Calculated properties

compound & space group & system & method & result & observed \\
\hline
KNaMg2F6 & I4mm & - & r²SCAN & magnetic moment per atom 0.00 μB/atom & - \\
Cu4Be3Al & Im-3m & - & r²SCAN & minimum plasma energy over polarizations 8.80 eV; planar-surface α_s 18 %; plasmonic FOM (−Re ε/Im ε) at 800 nm 9.95; reflectivity at 800 nm 96 %; light transmittance τ_v of a layer of thickness 10 nm under daylight illumination 76 % & - \\
tetragonal AlRu2Si & P4/mmm & - & WC & density of states within about 0.4 eV of the Fermi energy 0.390 states/eV per atom & - \\
trigonal MoTiCN & P3m1 & -1% uniaxial strain along [1-100] & PBE & a-axis lattice constant 2.915 Å; lattice parameter c 11.07 Å; D_calc 6.882 g/cm³; ⟨d_NN⟩ 2.152 Å; shortest Ti–neighbor distance in the first coordination shell 2.118 Å; largest Ti–ligand distance in the first coordination shell 2.230 Å & - \\
monoclinic VNaSe2 & P2/c & - & PBE & magnetic moment per atom 0.50 μB/atom & - \\
trigonal ZnMgSSe & P3m1 & -1.2% biaxial strain in the (0001) plane & PBE & calculated minimum direct energy gap 2.062 eV & - \\
elpasolite Cs2LiYCl6 & Fm-3m & - & HSE06@PBE & calculated band gap 6.56 eV & band gap = 7.5 eV (estimate from optical spectroscopy) \\
rhombohedral HgK4As2 & R-3m & - & r2SCAN+rVV10 & D_calc 3.23 g/cm³; decomposition energy (negative if stable) -67 meV/atom; E_coh 2.06 eV per atom & - \\